Formula	Space group	System	Theory	Remark	Calculated smallest direct gap [eV]	experiment
galena (PbS)	-	+3.6% biaxial strain in the (001) plane, other dimensions held	GGA-PBEsol	-	0.416	unstrained PbS (rocksalt, Fm-3m): smallest direct gap 0.41 eV (300 K, direct)
Ca2SeTe	R-3m	-	HSE06@PBE	-	3.384	-
SbP	Aem2	two-dimensional (2D) nanosheet, 2 layers	PBE+D3(BJ)	doubtful: the gap is so narrow that the bands may be crossed or inverted	0.280	-
rhombohedral SbI3	-	at 4 GPa	HSE06@PBE	-	2.466	SbI3 (R-3) at ambient pressure: band gap 2.3 eV
rocksaline MgMoN2	-	-2% biaxial strain in the (0001) plane	GLLB-SC	-	2.290	-
Ga2NCl	-	two-dimensional (2D) nanosheet	HSE06@PBE	-	3.120	-
rock-salt CaTe	Fm-3m	at 4 GPa	WC	-	2.350	-
SrFI	P4/nmm	-	HSE	-	5.468	-
InAl2P2As	Imm2	-	GGA-PBEsol	-	1.136	-
NaP3	R-3m	-	HSE06@PBE	-	1.263	-
rutile SnO2	-	-	GGA-PBE	-	0.632	band gap 3.7 eV (n-type)
Pb2ScTaO6	P4/mmm	-	HSE03	-	2.893	-
PbAs2O6	P-31m	-	HSE03	-	3.732	-
InGaZnO4	R3m	-	vdW-DF2	-	1.432	InGaZnO4 (R-3m): band gap 3.27 eV (powder, optical gap)
NaCl-type BaO	-	-	r²SCAN	-	2.383	smallest direct gap 3.98 eV (NaCl type, single crystal, 2 K, direct gap at X point)
K2S	Fm-3m	-	GGA-PBE	-	2.481	-
w-BN	P63mc	at 8 GPa	GW (G0W0 from PBE)	-	10.36	BN (hexagonal (layered), P63/mmc): smallest direct gap 6.42 eV (film, 300 K, photocurrent excitation spectroscopy)
Cd2Zn3S3Te2	R3m	(11-20) surface plane, 8.2 Å film	GGA-PBEsol	-	1.579	-
CaAlSiH	P3m1	-	HSE06@PBE	-	1.690	-
alpha-quartz-type BeF2	-	-	B3LYP	-	11.05	-
Pb4GeSe3Te2	Cm	-	r²SCAN	-	0.670	-
CaBe2P2	P-3m1	-	PBEsol+D3(BJ)	-	1.387	-
SnBiSbTe4	-	two-dimensional (2D) nanosheet	r²SCAN	-	0.840	-
W4S7Se	P3m1	-	r2SCAN+rVV10	-	1.396	-
Zn2STe	P-4m2	-	GW (G0W0 from PBE)	-	1.776	-
2H-CuInO2	P63/mmc	-	HSE	-	2.650	-
double perovskite Ba2ZnWO6	-	-	HSE06@PBE	-	4.937	-
calcite-type ZnCO3	-	at 2.5 GPa	GGA-PBEsol	-	4.640	-
LaScO3	P-6m2	-	LDA+SOC	-	1.856	LaScO3 (Pnma): band gap 6.0 eV (onset of optical conductivity)
fluorite-type SrCl2	Fm-3m	at 0.5 GPa	rSCAN	-	5.980	SrCl2 (Fm-3m) at ambient pressure: band gap 7.5 eV
3C-SiC	-	-	GGA-PBEsol	-	4.443	smallest direct gap 6.0 eV (3C, 298 K)
skippenite (Bi2Se2Te)	R-3m	two-dimensional (2D) nanosheet, 3 layers	HSE06@PBE	-	1.065	bulk Bi2Se2Te (alloy, R-3m): band gap 0.25 eV (ARPES at 10-80 K)